Computed values

crystal & space group & system & theory & cell volume per atom [Å³ per atom] & experiment \\
\hline
Ba$_{3}$LaNb$_{3}$O$_{12}$ & R3m, no. 160 & - & r2SCAN meta-GGA & 13.9 & - \\
CaMgAl$_{2}$Sn$_{2}$N$_{6}$ & Cm, no. 8 & - & HSE06 hybrid DFT & 13.3 & - \\
Ta$_{3}$V$_{2}$Si & Cmmm, no. 65 & - & PET-OMat-S (machine-learned potential) & 15.7 & - \\
Ta$_{2}$FeNi & Amm2, no. 38 & - & r2SCAN meta-GGA & 14.2 & - \\
MgAuGa & F$\bar{4}$3m, no. 216 & - & r2SCAN meta-GGA & 19.8 & MgAuGa (P-62m): volume = 17.62 Å³/atom (296 K, diffraction) \\
FeN & Fm-3m & - & r2SCAN meta-GGA & 9.4 & FeN (F-43m): volume = 9.99 Å³/atom (diffraction) \\
pyrochlore Lu$_{2}$V$_{2}$O$_{7}$ & - & uniaxial [110] strain of +2.4% & r2SCAN meta-GGA & 11.1 & - \\
YO$_{2}$ & Amm2, no. 38 & - & AM05 & 12.6 & YO2 (P21/c): volume = 17.16 Å³/atom (diffraction) \\
C$_{2}$HgN$_{2}$ & I$\bar{4}$2d, no. 122 & at p = 1.5 GPa & r2SCAN+D3(BJ) & 18.2 & C2HgN2 (I-42d) at ambient pressure: volume = 20.64 Å³/atom (diffraction) \\
CoSb$_{2}$O$_{6}$ & P$\bar{3}$1m, no. 162 & - & r2SCAN+U & 11.6 & CoSb2O6 (P42/mnm): volume = 11.14 Å³/atom (diffraction) \\
BiO(IO$_{3}$) & Pca2$_{1}$, no. 29 & - & r2SCAN+D3 & 14.8 & volume = 14.96 Å³/atom (296 K, diffraction) \\
BaWS$_{4}$ & I4$_{1}$/amd, no. 141 & - & HSE06 hybrid DFT & 32.7 & - \\
Hf$_{6}$FeCo & Amm2, no. 38 & - & r2SCAN meta-GGA & 19.2 & - \\
ordered Cs$_{0.5}$Rb$_{1.5}$Se & P$\bar{4}$m2, no. 115 & - & SevenNet-l3i5 (machine-learned potential) & 46.4 & - \\
HfTe & I4$_{1}$md, no. 109 & - & DFT-LDA & 22.5 & - \\
CuRh$_{3}$ & P4/mmm, no. 123 & - & DFT (PBEsol) & 13.0 & - \\